Calculated properties

| Crystal | Space group | Case | Functional | Remark | Result | measured |
|---|---|---|---|---|---|---|
| TiMoSi | P4/nmm, no. 129 | - | DFT-LDA | - | computed E_g 0.0 eV | - |
| Cd2Si(P2O7)2 | C2/c, no. 15 | - | r2SCAN meta-GGA | - | V_zz at the Cd nucleus -8.48 ×10²¹ V/m²; Cd-site field-gradient asymmetry parameter 0.12; V_zz at the Si nucleus -1.08 ×10²¹ V/m²; Si-site field-gradient asymmetry parameter 0.80 | - |
| Li2PdGe | F-43m, no. 216 | - | r²SCAN+rVV10 | - | G-modulus 39 GPa; modulus of elasticity 103 GPa | - |
| SrYCuS3 | Cmcm, no. 63 | - | r2SCAN meta-GGA | elastically unstable | density 4.27 g cm⁻³ | - |
| a-HfO2-Ta2O5-SiO2 (molar ratio 67.9:23.5:8.6) | - | - | r²SCAN+rVV10 | a learned potential made the glass | density 8.260 g cm⁻³; modulus of elasticity 116.431 GPa; cation coordination number (mean) 5.984; average distance between bonded atoms 2.035 Å; formation energy per atom -3.377 eV per atom | - |
| WSe3 | Pm-3m, no. 221 | +1.6% (001) biaxial strain | DFT (PBEsol) | - | average in-plane stress (tensile positive) 2.591 GPa | - |
| ScZnGaAl | Pmmm, no. 47 | - | r2SCAN meta-GGA | - | Sc–Ga nearest-neighbor distance 2.85 Å; Zn–Al nearest-neighbor distance 2.85 Å | - |
| FeV2O6 | C2/c, no. 15 | - | r²SCANh | - | atomic volume 14 A^3/atom | - |
| Y2Fe3Ir | P6_3/mmc, no. 194 | - | r2SCAN meta-GGA | - | ε″ (interband, 0.5 eV) 60; ε″ (interband, 0.75 eV) 64; ε″ (interband, 1 eV) 45; ε″ (interband, 1.25 eV) 37; ε″ (interband, 1.5 eV) 29; ε″ (interband, 2 eV) 18 | - |
| Sc3CoSn2 | Pnma, no. 62 | - | r2SCAN meta-GGA | - | average Bader charge of Sc 1.43 e; average Bader charge of Co -1.07 e; average Bader charge of Sn -1.61 e | - |
| MoPt5 | Cmmm, no. 65 | - | mBEEF | doubtful: it includes the strain energy of another functional's geometry | formation energy -0.2 eV per atom | - |
| La3In | I4/mmm, no. 139 | - | r2SCAN meta-GGA | - | atomic volume 33 A^3/atom | La3In (Pm-3m): volume 32.88 Å³/atom (diffraction) |
| a-Te50Sb33Ge17 | - | - | r²SCAN+rVV10 | a learned potential made the glass | density 5.769 g cm⁻³; modulus of elasticity 22.352 GPa; average coordination number 2.850; average distance between bonded atoms 2.834 Å; formation energy per atom 0.044 eV per atom | - |
| La12Fe6Sb | Im-3, no. 204 | - | r2SCAN meta-GGA | - | formation energy 0.0 eV per atom | - |
| Zr6MnBi2 | P-62m, no. 189 | - | r2SCAN meta-GGA | - | computed E_g^SOC 0.00 eV | - |
| Hf3B4 | Immm, no. 71 | - | r²SCAN, for the best-conducting or the mean polarisation | above a zero of ε1 at 1.56 eV that is too damped to count | lowest plasmon resonance energy (max-conductivity or avg. polarization) 21.63 eV | - |
| Th3P4-type La3Te4 | - | - | rev-vdW-DF2 | - | formation energy -1.6 eV per atom | - |
| CdSe/ZnTe interface, coherently strained to (001)-oriented Zn0.5Cd0.5Te | - | - | HSE06 + SOC | - | conduction-band offset (ZnTe minus CdSe) 1.15 eV; valence-band offset (CdSe minus ZnTe) -0.685 eV; computed bandgap of CdSe 1.25 eV; computed bandgap of ZnTe 1.71 eV | the interface of ZnTe with CdSe: conduction band offset 1.35 eV (ZnTe's edge is the higher, film), valence band offset 0.7 eV (ZnTe's edge is the higher, derived from conduction offset and gaps) |
| CdAlSbSe | I2_12_12_1, no. 24 | temperature: 600, bands: hse06, carriers: holes, doping: 19 | derived from AMSET without the carriers' screening of phonons (r²SCAN's bands fitted to HSE06's, with spin-orbit coupling), and from the phonons' Boltzmann equation (r²SCAN+rVV10) | - | p-type zT_max at 600 K with κ_lat extrapolated from 300 K 0.68 | - |
| Ca2MgPt4Sn3 | P-4m2, no. 115 | - | r2SCAN meta-GGA | - | density of states at the Fermi energy including spin-orbit interaction 0.51 per eV per atom | - |
| Tl2TaSCl5 | I4mm, no. 107 | - | r²SCAN+rVV10 | - | electron effective mass m* 1.50 m_e | - |
| Al5Si | P31m, no. 157 | - | BEEF-vdW | - | near-Fermi-level density of states (DOS, window half-width ≈ 0.4 eV) 0.431 states/eV per atom | - |
| C5H7ON3S·3H2O(111) | P-1, no. 2 | - | r²SCAN+rVV10 | - | specific surface energy 0.2 J/m² | - |
| Ag7Zn2InSb2 | Cmmm, no. 65 | - | r2SCAN meta-GGA | - | lightness (L*) 84; a* 2; CIE b* -2; C* (CIELAB color) 3 | - |